DFT results

Crystal	Symmetry	Case	Theory	Remark	Result	lab value
RbNaGe2As2	P3m1	-	HSE06 hybrid DFT	-	calculated min. direct gap 0.86 eV; calculated band-gap energy (incl. SOC) 0.80 eV	-
CdP$_4$	P2$_1$/c, No. 14	at the r²SCAN equilibrium geometry	G0W0 from r2SCAN, plus r2SCAN's shift by spin-orbit coupling	-	calculated min. direct gap 1.20 eV	band gap = 0.91 eV
CoRb$_2$I$_4$	P2$_1$/m, No. 11	-	HSE06 hybrid DFT	-	calculated min. direct gap 3.44 eV; calculated band-gap energy (incl. SOC) 3.21 eV	-
NpCeRb$_2$O$_6$	Fm$\bar{3}$m, No. 225	-	r2SCAN+U	-	calculated min. direct gap 2.28 eV; calculated band-gap energy (incl. SOC) 1.76 eV	-
Sr$_3$TeO$_6$	P$\bar{1}$, No. 2	-	r2SCAN meta-GGA	-	calculated min. direct gap 4.07 eV; calculated band-gap energy (incl. SOC) 4.07 eV	-
SnAgLa$_3$S$_7$	P6$_3$, No. 173	-	HSE06 hybrid DFT	-	calculated min. direct gap 3.12 eV; mass per unit volume 5.04 g/cm^3; E$_{compound}$ − E$_{competing}$ phases -23 meV/atom	density = 5.158 g/cm³ (hexagonal, X-ray density)
α-Cu$_4$BaS$_3$	-	-	HSE06 hybrid DFT	-	calculated min. direct gap 1.68 eV; calculated band-gap energy (incl. SOC) 1.68 eV	-
spinel Mg$_2$SiO$_4$	-	-	HSE06 hybrid DFT	-	calculated min. direct gap 7.04 eV	Mg2SiO4 (Pnma): optical gap = 8.4 eV (optical absorption and reflectivity)
LiZnAlS3	P21	-	HSE06 hybrid DFT	-	calculated min. direct gap 4.44 eV	-
ZrY$_2$K$_2$Se$_6$	C2/m, No. 12	-	HSE06 hybrid DFT	-	calculated min. direct gap 2.75 eV; calculated band-gap energy (incl. SOC) 2.05 eV; calculated lowest direct bandgap including spin-orbit interaction 2.64 eV	-
Ni$_3$Cs$_4$O$_6$	P$\bar{1}$, No. 2	-	HSE06 hybrid DFT	-	calculated min. direct gap 2.15 eV	-
Er$_3$CeCs$_3$Se$_8$	R$\bar{3}$m, No. 166	-	HSE06 hybrid DFT	4f levels left out	calculated min. direct gap 1.97 eV	-
K2NaHoCl6	P21/c	-	HSE06 hybrid DFT	4f levels left out	calculated min. direct gap 7.03 eV	-
CaF2	Fm-3m	-	r2SCAN-L	-	calculated min. direct gap 7.81 eV	smallest direct gap = 11.7 eV (fluorite, single crystal, Γ15-Γ1 interband transition, above exciton peak, reflection spectra)
AgBaTeBr	P4/nmm, No. 129	-	HSE06 hybrid DFT	-	calculated min. direct gap 1.60 eV; calculated band-gap energy (incl. SOC) 1.42 eV; calculated lowest direct bandgap including spin-orbit interaction 1.42 eV	-
Cu1 Mg1 O7 V2	P2/c, No. 13	-	HSE06 hybrid DFT	-	calculated min. direct gap 3.52 eV	-
CdNp4O12	P-1	-	HSE06 hybrid DFT	-	calculated min. direct gap 2.93 eV	-
Fe3F8·2H2O	P-1	-	HSE06 hybrid DFT	-	calculated min. direct gap 1.34 eV	-
K2FeF4	I4/mmm	-	HSE06 hybrid DFT	-	calculated min. direct gap 3.60 eV	-
PaLaTe$_4$	R$\bar{3}$m, No. 166	-	r2SCANh	-	calculated min. direct gap 1.60 eV; calculated band-gap energy (incl. SOC) 1.39 eV; mass per unit volume 6.97 g/cm^3; E$_{compound}$ − E$_{competing}$ phases 113 meV/atom	-
K2MgO2	Ibam	-	HSE06 hybrid DFT	-	calculated min. direct gap 4.62 eV; calculated band-gap energy (incl. SOC) 4.25 eV	-
FeRbTeO$_6$	P312, No. 149	-	HSE06 hybrid DFT	-	calculated min. direct gap 2.74 eV; calculated band-gap energy (incl. SOC) 2.69 eV	-
Bi$_2$Ca$_2$O$_5$	P2$_1$/c, No. 14	-	HSE06 hybrid DFT	-	calculated min. direct gap 2.89 eV; calculated band-gap energy (incl. SOC) 2.74 eV; calculated lowest direct bandgap including spin-orbit interaction 2.74 eV	-
CrSrNaF$_6$	P2$_1$/c, No. 14	-	HSE06 hybrid DFT	-	calculated min. direct gap 5.96 eV	-
Cd1 Cs1 Pm1 Se3	Cmcm, No. 63	-	r2SCAN+rVV10	4f levels left out	calculated min. direct gap 2.54 eV	-
GeSi	Pmma, No. 51	-	HSE06 hybrid DFT	-	calculated min. direct gap 1.13 eV	-
ThB12H12	Cc	-	r2SCAN meta-GGA	-	calculated min. direct gap 0.49 eV; calculated band-gap energy (incl. SOC) 0.32 eV	-
C$_7$H$_{12}$N$_6$	P$\bar{1}$, No. 2	-	HSE06 hybrid DFT	-	calculated min. direct gap 3.57 eV; calculated band-gap energy (incl. SOC) 3.51 eV	-
Cu$_2$HoGdO$_2$Se$_2$	P4mm, No. 99	-	HSE06 hybrid DFT	4f levels left out	calculated min. direct gap 2.39 eV	-
MgZn2As2	P-3m1	-	HSE06 hybrid DFT	-	calculated min. direct gap 1.56 eV; calculated band-gap energy (incl. SOC) 0.60 eV	-
AmCuBr$_6$	C2/m, No. 12	-	HSE06 hybrid DFT	-	calculated min. direct gap 0.79 eV	-
K2ZnI4	P21	-	HSE06 hybrid DFT	-	calculated min. direct gap 4.31 eV	-